DFT results

Calculations on tetragonal VTa$_{3}$ [P4/mmm] with HSE12 yield a mean atomic volume of 16.9 Å^3/atom.

Calculations on cubic TiVRuSn [F$\bar{4}$3m] with r2SCAN+SOC yield a titanium orbital moment m$_{orb}$ for S ∥ a of 0.007 μB, a vanadium orbital moment m$_{orb}$ for S ∥ a of -0.007 μB and a ruthenium orbital moment m$_{orb}$ for S ∥ a of -0.002 μB.

Calculations on NiRhRuO6 [P-31c] with r2SCAN+U yield an electric field gradient V$_{zz}$ at Ru of 1.81 ×10²¹ V/m², a quadrupole asymmetry parameter for ruthenium of 0.00, a Ru quadrupolar coupling constant C$_{Q}$ (absolute value) of 20.1 MHz, a Ru NQR frequency ν$_{NQR}$ (highest line) of 6.04 MHz, an electric field gradient V$_{zz}$ at O of -4.22 ×10²¹ V/m² and a quadrupole asymmetry parameter for oxygen of 0.75.

Calculations on monoclinic K$_{3}$SnF$_{7}$ [Cm] with HSE06 hybrid DFT yield a calculated minimum direct band gap of 6.73 eV, a calculated electronic band gap E$_{g}$ with SOC included of 6.60 eV and a calculated lowest direct energy gap with spin–orbit effects of 6.74 eV.

Calculations on tetragonal Hf$_{8}$Pd [I4/mmm] with r2SCAN+SOC yield a calculated VBM–CBM gap of 0.00 eV.

With HSE06 hybrid DFT, we obtain for MoIn4 [Im-3m] a DOS near E$_{F}$ (about ±0.2 eV) of 0.037 states/eV per atom, a modulus of rigidity (Hill average) of 55.86 GPa, an E$_{VRH}$ of 135.5 GPa, a C11 of 145.4 GPa, a C12 of 45.43 GPa and a C44 of 60.18 GPa.

Calculations on electrons in In7Te10 [R32] with r2SCAN+SOC (remark: The undoped crystal's own electrons and holes change the coefficient by 10 μV/K or more up to 10¹⁸ per cm³ at 900 K, and the second set's often at heavier doping and lower temperature too. Those values hang on the gap, and on giving electrons and holes the same relaxation time. r2SCAN usually makes a gap too narrow. In the DFT code and without spin-orbit coupling, HSE06 gives these bands a gap of 1.72 eV) yield a S at carrier concentration 1e+18 cm⁻³ and T = 900 K of -681 μV/K, a S at carrier concentration 1e+19 cm⁻³ and T = 900 K of -509 μV/K, a S at carrier concentration 1e+20 cm⁻³ and T = 900 K of -311 μV/K and a S at carrier concentration 1e+21 cm⁻³ and T = 900 K of -111 μV/K.

Calculations on orthorhombic Zr$_{2}$PtSi$_{2}$ [Immm] with r2SCAN meta-GGA yield an elastic constant C$_{44}$ of 124 GPa, an elastic constant C$_{55}$ of 101 GPa and an elastic constant C$_{66}$ of 110 GPa.

Calculations on tetragonal La$_{2}$Au$_{4}$InSi$_{3}$ [P$\bar{4}$m2] with r2SCAN meta-GGA yield an unscreened intraband plasma energy of 4.44 eV, an unscreened plasma energy (minimum over polarisation directions) of 3.41 eV, a lowest-energy plasmon of 12.96 eV, a solar absorptance at zero transmittance of 45 %, a light transmittance τ$_{v}$ of a 10 nm layer of 21 % and a spectral width of the indefinite-permittivity range of 0.00 eV.

With r2SCAN+rVV10, we obtain for Al (100) (Fm$\bar{3}$m)/YPo (100) (Fm$\bar{3}$m) a work of separation of 1.08 J/m², a shortest interfacial contact distance of 2.96 angstrom and a ΔΦ (film relative to the substrate) of 1.04 eV.

With HSE06 hybrid DFT, we obtain for orthorhombic ordered Hg$_{0.5}$Cd$_{0.5}$Se (010) [Pmn2$_{1}$] (top layer CdSe, then CdSe, from the bulk band edges) a surface ionization energy of 6.05 eV.

With TM, we obtain for a neutral vacancy on the W sublattice (V$_{W}$) (site 2 of 2) in monoclinic W$_{4}$Mo$_{3}$ [C2/m] (28-atom cell) a DOS near E$_{F}$ (about ±0.4 eV) of 0.561 states/eV per atom.

With r2SCAN with HSE06 band edges, we obtain for N at the O position (N$_{O}$) in monoclinic barium peroxide (BaO$_{2}$) [C2/c] a number of singly occupied orbitals in the +1 charge state of 0.00, a number of singly occupied orbitals in the 0 charge state of 1 and a number of singly occupied orbitals in the -1 charge state of 0.00.

With r2SCAN meta-GGA, we obtain for rhombohedral Hf$_{4}$MnIr$_{2}$ [R$\bar{3}$m] an E$_{form}$ of -0.66 eV atom⁻¹.

Calculations on orthorhombic CoNiIr [Cmcm] with r2SCAN meta-GGA yield a site-projected magnetic moment of Co of 2.05 μB, a site-projected magnetic moment of Ni of 0.85 μB and a site-projected magnetic moment of Ir of 0.69 μB.

With r2SCAN with HSE06 band edges, we obtain for Sn at the Bi position (Sn$_{Bi}$) in tetragonal TbBi$_{2}$O$_{4}$Br [P4/mmm] (remark: 4f levels left out) a (+1/0) donor level above the valence band of 1.18 eV, a donor ionization energy (+1/0) of 1.09 eV, an acceptor ionization energy (0/-1) of 1.61 eV and a (0/-1) acceptor level below the conduction band of 0.67 eV.

Calculations on tetragonal silver bismuth tungstate (AgBiW$_{2}$O$_{8}$) [I$\bar{4}$] with r2SCAN meta-GGA (remark: signs depend on the cell's orientation) yield a piezo constant e14 of -0.36 C/m2, a piezo constant e15 of -0.26 C/m2, a piezo constant e31 of 0.77 C/m2 and a piezo constant e36 of 0.36 C/m2.

With HSE06 hybrid DFT, we obtain for triclinic C$_{22}$H$_{40}$N$_{6}$NiO$_{2}$ [P$\bar{1}$] a calculated VBM–CBM gap of 4.88 eV.

Calculations on orthorhombic La$_{2}$SnS$_{5}$ [Pbam] with r2SCAN meta-GGA yield an average Bader charge of La of 1.93 e, an average Bader charge of Sn of 1.66 e and an average Bader charge of S of -1.10 e.

Calculations on monoclinic Ag$_{2}$CuFeO$_{4}$ [P2/m] with r2SCAN+U shifted to the HSE06 gap yield a calculated blueshift of the absorption onset from the bandgap of 0.10 eV, a direct-transition absorption onset at α = 10 × 10⁴ cm⁻¹ of 1.68 eV, an optical absorption coefficient for vertical transitions at a wavelength of 589 nm of 38 per μm and an ideal PCE at 0.5 μm absorber thickness (direct transitions only) of 29.6 %.

Calculations on the SiO$_{2}$ (001) (P4$_{1}$2$_{1}$2)/Ba$_{2}$ZnSb$_{2}$ (010) (Ibam) interface with r2SCAN+rVV10 with HSE06 band edges yield a valence band step from the substrate to the film of -5.20 eV and a conduction band step from the substrate to the film of 1.74 eV.

With r2SCAN meta-GGA, we obtain for monoclinic Hf$_{4}$Ta$_{2}$Al$_{3}$C$_{3}$ [C2/c] a worst-axis ρ$_{0λ}$ of 25.8 ×10⁻¹⁶ Ω m².

Calculations on hexagonal Ni$_{2}$InSi [P6$_{3}$/mmc] with r2SCAN meta-GGA yield an ε$_{2}$^inter(0.5 eV) of 20, an ε$_{2}$^inter(0.75 eV) of 16, an ε$_{2}$^inter(1 eV) of 17, an ε$_{2}$^inter(1.25 eV) of 22, an ε$_{2}$^inter(1.5 eV) of 21 and an ε$_{2}$^inter(2 eV) of 20.

Calculations on CoRu3As8 [P2/m] (double counting: fixed, bands: pbesol, kelvin: 600) with PBEsol+DMFT at 600 K with a fixed double counting, paramagnetic yield a band gap of the paramagnetic state from DMFT of 0.0 eV, a DFT+DMFT mass enhancement factor of 1.92, a Sommerfeld coefficient γ per formula unit from DMFT of 22.1 mJ/(mol K²), a DMFT long-time local moment along one axis in the paramagnetic state, maximum over sites of 0.49 μB and a largest DMFT instantaneous local moment m$_{inst}$ along the spin quantisation axis of 1.43 μB.

Calculations on tetragonal barium hydride iodide (BaHI) [P4/nmm] with r2SCAN+rVV10 yield a shear modulus G of 17.8 GPa, a Young modulus of 44.4 GPa, a Poisson coefficient of 0.25, a ρ of 5.16 g/cm^3, a bulk modulus (K) of 28.8 GPa and a universal anisotropy of 0.52. When it is measured, the density is 4.8 g/cm³ (PbClF type, 298 K).

With r2SCAN meta-GGA, we obtain for a neutral N vacancy in eta-Mn3N2 [I4/mmm] a change in total supercell magnetisation on introducing a vacancy of 0.23 μB.

With r2SCAN meta-GGA, we obtain for HfGa3 [I4/mmm] a L* value of 83, a CIELAB red-green coordinate a* of -1, a colour coordinate b* of -1 and a C* (CIELAB color) of 1.

With r2SCAN meta-GGA, we obtain for tetragonal BeCdSi$_{2}$As$_{4}$ [I$\bar{4}$] (at 300 K) a median free path of the heat carriers of 290 nm, a median heat-carrier speed of 2.5 km s⁻¹ and a median lifetime of heat-carrying phonons of 100 ps.

Calculations on zinc-blende magnesium telluride (+1% uniaxial strain along [001]) with HSE12 yield a calculated minimum direct band gap of 3.496 eV. In experiments on unstrained MgTe (F-43m), the band gap is 3.5 eV (quoted in the Experimental column of Table 1).

With r2SCAN+rVV10, we obtain for amorphous Si87Al13 oxynitride with 6% N (remark: a learned potential made the glass) a minimum thermal conductivity κ$_{min}$ at 300 K from the Cahill model of 1.1 W/(m·K), a κ$_{min}$ (Cahill-Pohl, high-T limit) of 1.3 W/(m·K), a longitudinal speed of sound of 6.31 km s⁻¹ and a transverse sound velocity v$_{t}$ of 3.72 km s⁻¹.

With r2SCAN meta-GGA, we obtain for hexagonal YScSi$_{4}$CN$_{6}$ [P6$_{3}$mc] (remark: signs depend on the cell's orientation) a nonlinear optical coefficient d$_{33}$ of -10.4 pm/V and a nonlinear optical coefficient d$_{31}$ of 2.47 pm/V.

Calculations on trigonal ZrTaNb [P3m1] with DFT (PBEsol) yield a ρ of 10.71 g/cm^3, an average nearest-neighbor distance ⟨d$_{NN}$⟩ of 2.846 angstrom, a length of lattice vector a of 4.704 angstrom, a lattice parameter c of 2.955 angstrom and a mean distance d$_{avg}$ of the 14 nearest atoms from the Zr site of 3.090 angstrom.